Ag4Al3 in Cm; r²SCAN; (ρλ)_max (worst transport axis): 15.4 ×10⁻¹⁶ Ω m²
BiIr2O6 in P-31m; r²SCAN; total magnetic moment per atom: 0.00 μB per atom
ZrTaAu8 in Cmmm; PET-OMAD-S (machine-learned potential) (remark: without LO-TO splitting); ω_max(Γ): 207 cm-1
AlBN2 in R3m, under 15 GPa pressure; GGA-PBEsol; lowest q = 0 optical phonon frequency ν_opt (minus sign if imaginary): 140.7 cm-1; average lattice thermal conductivity at room temperature: 93.22 W m-1 K-1; κ_L perpendicular to c at room temperature: 109.9 W m-1 K-1; average lattice thermal conductivity of the isotopically pure crystal at room temperature: 95.81 W m-1 K-1
TlAsSe2 in P2_1/c; rVV10; V/N: 28.9 Å^3/atom; vs experiment: volume 27.29 Å³/atom (293 K, diffraction)
NaBaP in P-62m; r²SCAN + spin-orbit coupling; undoped thermopower at 600 K with ∇T along a: -208 uV/K; undoped thermopower at 900 K with ∇T along a: -295 uV/K; undoped thermopower at 900 K with ∇T along c: -255 uV/K
Sr5Ca3Mn4Fe4O24 in Cm; HSE; computed E_g (one spin channel): 2.17 eV
Au3P11 in Cm; r²SCAN; frequency of the strongest IR mode: 438 cm-1; integrated molar absorption coefficient of the strongest IR band: 72.8 km/mol; total intensity of the IR-active modes: 359 km/mol; highest polar LO phonon frequency: 478 cm-1
V2Rh3Ir3 in Amm2; r²SCAN; (ρλ)_max (worst transport axis): 12.5 ×10⁻¹⁶ Ω m²
TiIrPt in P6_3/mmc; PET-OMAD-S (machine-learned potential); G_Hill: 96.20 GPa; E_Hill: 256.1 GPa; stiffness matrix element C11: 409.6 GPa; stiffness matrix element C12: 242.6 GPa; stiffness matrix element C13: 123.4 GPa; stiffness matrix element C33: 478.1 GPa
calcioaravaipaite (Ca2PbAlF9); r²SCAN + spin-orbit coupling; valence-band spin splitting: 0.00 meV; spin-splitting coefficient α_VB: 0.00 eV Å; spin splitting Δ_CB: 0.00 meV; k-linear conduction-band spin-splitting coefficient: 0.00 eV Å
Ca3AlN in Pm-3m; r²SCAN; V_zz at the Ca nucleus: -8.40 ×10²¹ V/m²; Ca quadrupolar asymmetry parameter η_Q: 0.00; magnitude of the Ca quadrupole coupling constant: 8.29 MHz; highest zero-field quadrupole resonance frequency of the Ca nuclei: 1.78 MHz; V_zz at the Al nucleus: 0.00 ×10²¹ V/m²; V_zz at the N nucleus: 0.00 ×10²¹ V/m²
amorphous AlN (atomic ratio Al:N = 50:50), Te at the Al position, averaged over sites, E_F = E_VBM, μ_Te from trigonal Te, μ_Al from fcc Al; r²SCAN (remark: the same calculation in HSE06 failed its lab check in oxides; a learned potential made the glass); defect formation energy (q = +2): 5.50 eV; defect formation energy (q = +1): 5.35 eV; defect formation energy (q = 0): 7.08 eV
Be2PN3 in Cc; evGW0; computed electronic band gap: 5.96 eV
BZBP in Pmn2_1; r²SCAN; second-order elastic constant C44: 27.0 GPa; second-order elastic constant C55: 70.2 GPa; second-order elastic constant C66: 44.1 GPa
SrPdSn3 in I4mm; GGA-PBEsol; E_f: -0.63 eV atom⁻¹